Simulation summary

* In2ZnSiO4 [C2/m]: PET-MAD-S 1.6 (machine-learned potential) mean atomic volume 12.1 Å^3/atom
* L10 AuAg: PBEsol + spin-orbit coupling plasma energy ħω_p along a 8.0 eV, plasma energy along the c axis 8.2 eV; vs expt.: Au0.5Ag0.5 (alloy, Fm-3m): plasma energy 9.02 eV (film, Drude term of a Drude plus two-critical-point model)
* monoclinic TaMnLaSrO6 [Pc, monoclinic], (010) facet, top layer O, then O and SrO: r²SCAN+U surface energy σ 1.20 J m⁻²
* 2H-copper scandium oxide, Co_Sc: r²SCAN with HSE06 band edges number of unpaired electrons (q = 0) 0.00, number of unpaired electrons (q = -1) 3, number of unpaired electrons (q = -2) 2